First-principles data

orthorhombic MgRh2Ir (Cmmm) was studied in DFT-r2SCAN, where its N(E_F) including spin-orbit coupling equals 0.79 per eV per atom and its cohesion energy calculated with SO coupling equals 4.92 eV atom⁻¹. orthorhombic ordered In0.2Al0.8N (Imm2) was studied in DFT (LDA), where its reciprocal of the direction-averaged inverse hole effective mass equals 1.066 mₑ. Within vdW-DF-cx, monoclinic LuIn2BiTe4 (P2/m) is found to have a ΔE_f of -0.59 eV atom⁻¹. tetragonal YAsO2F2 (P-4m2) was studied in DFT-PBEsol, where its atomic volume equals 12.4 Å³ per atom. trigonal NiSeS (P3m1) was studied in r2SCAN+rVV10, where its mass density equals 5.63 g cm⁻³, its energy relative to competing phases equals 63 meV per atom, its cohesive energy per atom equals 3.90 eV atom⁻¹ and its N(E_F) equals 0.42 per eV per atom. Within DFT-r2SCAN, orthorhombic CsTlTiO3 (Cmcm) is found to have a titanium electric field gradient (V_zz) of 0.71 ×10²¹ V/m², an EFG asymmetry parameter η at the Ti site of 0.63, a Ti NQCC (absolute value) of 4.24 MHz and a highest nuclear quadrupole resonance frequency of titanium of 0.871 MHz. Within DFT-r2SCAN, FeNiAs4 (P2/m) is found to have an elastic constant C46 of 1.3 GPa. NaFe(SO4)F·2H2O (P21/m) was studied in r2SCAN+U, where its shear elastic modulus equals 18.0 GPa, its Young's modulus of elasticity equals 47.7 GPa, its Poisson's coefficient ν equals 0.32, its mass density equals 2.73 g cm⁻³, its hydrostatic bulk modulus equals 42.2 GPa and its universal anisotropy factor A_U equals 1.7. CuClF4 (P2/c) was studied in DFT-HSE06, where its theoretical direct gap E_g^dir equals 1.46 eV. Within DFT-r2SCAN, monoclinic FePd6Au2 (C2/m) is found to have an elastic constant C44 of 75.1 GPa, an elastic constant C55 of 45.6 GPa, an elastic constant C66 of 79.5 GPa, an elastic constant C15 of 21.3 GPa, an elastic constant C25 of -2.3 GPa and an elastic constant C35 of -30.4 GPa. orthorhombic ordered MgGe0.5Si0.5N2 (Pmn2_1) was studied in DFT-r2SCAN, where its vibrational Helmholtz energy A_vib at 50 K equals 91 meV per atom, its vibrational Helmholtz energy A_vib at 100 K equals 90 meV per atom, its vibrational Helmholtz energy A_vib at 200 K equals 86 meV per atom, its vibrational Helmholtz energy A_vib at 298 K equals 76 meV per atom, its vibrational Helmholtz energy A_vib at 600 K equals 15 meV per atom and its vibrational Helmholtz energy A_vib at 1000 K equals -118 meV per atom. cubic AgIr2S4 (Fd-3m) was studied in DFT-r2SCAN, where its silver electric field gradient (V_zz) equals 0.00 ×10²¹ V/m², its sulfur electric field gradient (V_zz) equals -2.65 ×10²¹ V/m², its EFG asymmetry parameter η at the S site equals 0.00, its S NQCC (absolute value) equals 4.44 MHz and its highest nuclear quadrupole resonance frequency of sulfur equals 2.22 MHz. Within r2SCAN+U, rhombohedral BaCo2(PO4)2 (R-3) is found to have an E_above_hull of 0.0 meV per atom and a mass density of 4.66 g cm⁻³. hexagonal YHBrCl (P-6m2) was studied in r2SCAN+rVV10, where its ab-plane hole mass equals 2.1 mₑ and its hole effective mass along c equals 5.8 mₑ. Within r2SCAN+U, a (0 1 1) slab of monoclinic SrFeP2O7 (P2_1/c) (outermost layer Sr, subsurface a half layer of O, Fe and O, from the bulk band edges) is found to have a CBM depth below vacuum of 0.91 eV. triclinic C8H5NO2 (P-1) was studied in r2SCAN+rVV10, where its distance between the nearest hydrogen and oxygen atoms equals 0.99 angstrom, its distance between the nearest carbon and hydrogen atoms equals 1.08 angstrom, its distance between the nearest carbon and nitrogen atoms equals 1.16 angstrom, its distance between the nearest carbon and oxygen atoms equals 1.25 angstrom and its smallest carbon–carbon separation d_min equals 1.37 angstrom. Within r2SCAN shifted to the HSE06 gap, NaSrNb2O6F (I-4m2) is found to have a direct absorption onset at α = 1 μm⁻¹ of 4.19 eV, a theoretical E_onset − E_g of 0.82 eV, a direct absorption onset at α = 10 μm⁻¹ of 4.38 eV, an α at 589 nm (direct transitions only) of 0.00 per μm and a theoretical maximum power conversion efficiency of a 0.5 μm thick solar cell from direct absorption of 0.0 %. eta-Mn3N2 (I4/mmm) (spins alternating (110) planes) was studied in DFT-PBEsol, where its electronic density of states near the Fermi level (within about 0.4 eV) equals 0.652 states/eV per atom, its max. atomic spin moment m_s equals 2.743 Bohr magnetons and its energy difference ΔE with respect to the ferromagnetically initialised state equals -54.76 meV per Mn atom. In experiments on Mn3N2 (I4/mmm), the ordered moment is 3.4 μB (for Mn, 11 K, neutron powder diffraction). Within DFT-HSE06, Hf vacancy in HfGeO4 (I41/a) is found to have a transition level (0/-4) above E_v of 1.96 eV and a transition level (0/-4) below E_c of 4.29 eV. Within PBEsol + spin-orbit coupling, orthorhombic LaSn2 (Cmmm) is found to have an a-axis resistivity at 300 K of 30 micro-ohm cm, a 300 K resistivity in the b direction of 44 micro-ohm cm and an electrical resistivity along the c axis at 300 K of 41 micro-ohm cm. tetragonal Y2Pd5Ga (I4mm) was studied in DFT-r2SCAN, where its N(E_F) equals 0.29 per eV per atom. the cubic V3Ge (100)/tetragonal BaZrN2 (001) interface was studied in r2SCAN+rVV10 (remark: this method failed a lab check: work of separation), where its ideal work of separation equals 1.94 J/m2. trigonal TiMoSi2C4 (P3m1) was studied in DFT-HSE06, where its ΔE_f equals 0.11 eV atom⁻¹. thiospinel CuFeCr4S8 was studied in r2SCAN + spin-orbit coupling, where its μ_orb of Cu (spins ∥ a) equals 0.010 Bohr magnetons, its μ_orb of Fe (spins ∥ a) equals 0.044 Bohr magnetons and its μ_orb of Cr (spins ∥ a) equals -0.019 Bohr magnetons.